Calculated properties

MgTi<sub>2</sub>O<sub>4</sub> [P2<sub>1</sub>] by r2SCAN+U => E(VB) − E(VB−1) in the spin channel of the valence-band maximum 0.00 eV
AgSc<sub>5</sub>S<sub>8</sub> [F-43m] by DFT-r2SCAN => bulk modulus B 76 GPa
CoNi<sub>4</sub>Ru [C2/m] by DFT-r2SCAN => average Bader volume per Co atom 10.4 Å3, average Bader volume per Ni atom 10.7 Å3, average Bader volume per Ru atom 14.2 Å3
Ni<sub>7</sub>AlSb<sub>2</sub>As<sub>2</sub> [I4/mmm] by DFT-r2SCAN => perceptual lightness L* 83, color coordinate a* 0.00, colour coordinate b* 4, CIELAB chroma C* 4
La<sub>3</sub>Pt<sub>2</sub>ZnIn<sub>3</sub> [P-62m] by DFT-r2SCAN => C<sub>abs</sub>/V of a small sphere in water (400–700 nm) 17 μm²/μm³, C<sub>abs</sub>/V of a small sphere in water (700–1350 nm) 4.1 μm²/μm³
γ-Y<sub>2</sub>Si<sub>2</sub>O<sub>7</sub> by Boltzmann equation in r2SCAN => relative coherence contribution to the lattice thermal conductivity at 300 K (BTE, r2SCAN) 6.47 %, κ<sub>ph</sub> anisotropy ratio (max/min, 300 K, r2SCAN-BTE) 1.23, κ<sub>lat</sub> along the lowest-conductivity axis (T = 300 K, r²SCAN) 5.33 W/m·K, average frequency-normalised phonon linewidth at 300 K (Boltzmann transport, r2SCAN) 1.78 %, orientation-averaged phonon thermal conductivity at 300 K from r²SCAN Boltzmann transport calculations 5.87 W/m·K; vs measured: Y2Si2O7 (C2/m): thermal conductivity = 5.4 W/(m K) (295 K)
PbHg<sub>4</sub>Zn<sub>4</sub>Sn<sub>3</sub>O<sub>16</sub> [P2], (001) face by DFT-r2SCAN => surface energy σ 0.78 J/m²
C<sub>30</sub>H<sub>34</sub> [P-1] by r2SCAN+rVV10 shifted to the HSE06 gap => principal refractive index at 589 nm (17° from a) 1.58, refractive index for 589 nm light polarised at an angle of 35° to the b-axis 2.08, refractive index (589 nm, 51° from c) 2.93